First-principles data

crystal  space group  system  method  volume per atom [Å^3/atom]  experimental value
ordered Hg$_{0.2}$Zn$_{0.8}$Te  I$\bar{4}$  -  DFT (r2SCAN)  30  -
Hf-Ta-Ir compound HfTaIr$_{6}$  Fm$\bar{3}$m  -  PET-MAD-S 1.6 (machine-learned potential)  15  -
molybdenum titanium platinum selenide (Mo$_{2}$TiPtSe$_{8}$)  P2/m  at p = 2 GPa  rev-vdW-DF2  20  -
Gd(SeO$_{3}$)Cl  Pnma  -  DFT (r2SCAN)  19  -
Ti-Cr-Mn compound Ti$_{4}$CrMn$_{5}$  P4/mmm  -  DFT (r2SCAN)  14  -
Y$_{2}$Fe$_{2}$Ge$_{2}$C  C2/m  -  DFT (r2SCAN)  17  -
tantalum iridium silicide (TaIrSi)  F$\bar{4}$3m  -  r²SCANh  17  TaIrSi (Pnma): volume = 14.64 Å³/atom (diffraction)
barium aluminum copper sulfide (BaAlCuS$_{3}$)  Cmcm  -  WC  20  -